hexagonal delafossite YCuO$_2$ by PBEsol → volume 15.1 Å³ per atom
LaY2Co2 (R-3m) by PBEsol → volume 24.3 Å³ per atom
ordered In$_{0.5}$Al$_{0.5}$P (P3m1, No. 156), -1.6% equibiaxial strain in (0001) by PBEsol → volume 22.3 Å³ per atom
HoCo2Ge2 (I4/mmm, No. 139) by PBE → volume 15.7 Å³ per atom
Li$_2$TiWO$_6$ (Pc, No. 7) by r2SCAN → volume 10.4 Å³ per atom
BaFe$_2$O$_4$ (C2, No. 5) by PBE → volume 16.5 Å³ per atom [experiment: BaFe2O4 (Cmc21): volume = 15.40 Å³/atom (diffraction)]
Ca$_3$Sb$_2$ (P-3m1, No. 164) by r2SCAN → volume 34.0 Å³ per atom
Th$_3$In (P4$_1$22, No. 91) by r2SCAN → volume 30.4 Å³ per atom